r2SCAN+rVV10 predicts that sulfur trioxide (R-3c) has a volume of 7.6 Å³ per atom. As measured, SO3 (Pna21) has a volume of 14.49 Å³/atom (diffraction). r2SCAN meta-GGA predicts that WPt2Zn (P4/mmm) has a plasma energy of 5.96 eV, a Fermi velocity vF (rms) of 6.53 ×10⁵ m/s, a product of resistivity and mean free path of 10.5 ×10⁻¹⁶ Ω m², a min. plasma freq. of 5.18 eV, a highest plasma frequency ωp in any direction of 6.31 eV and a ρλ along the most favorable axis of 9.42 ×10⁻¹⁶ Ω m².